Simulation summary

Q: What does r²SCAN give for Re2C (P6_3/mmc, hexagonal)?
A: The bulk elastic modulus is 425 GPa.
As measured, it has a bulk modulus of 405 GPa (powder XRD under compression).

Task: estimate the r²SCAN+rVV10 result for glassy As0.39Se0.61 (remark: a learned potential made the glass).
Answer: mass density ρm 4.41 g/cc

Q: What does r²SCAN give for YAu2Si2 (I4/mmm, tetragonal)?
A: The dω_max/dP is 7.1 cm-1/GPa, the Grüneisen parameter of the highest-frequency mode is 1.86, the minimum Grüneisen coefficient of vibrational modes with wavenumbers of at least 50 cm-1 is 1.67 and the bulk modulus B is 126 GPa.

Q: What does r²SCAN+D3(BJ)-ATM give for Ga6AlP5As2 (R3m, rhombohedral) (remark: doubtful: it includes the strain energy of another functional's geometry)?
A: The enthalpy of formation is -0.5 eV atom⁻¹.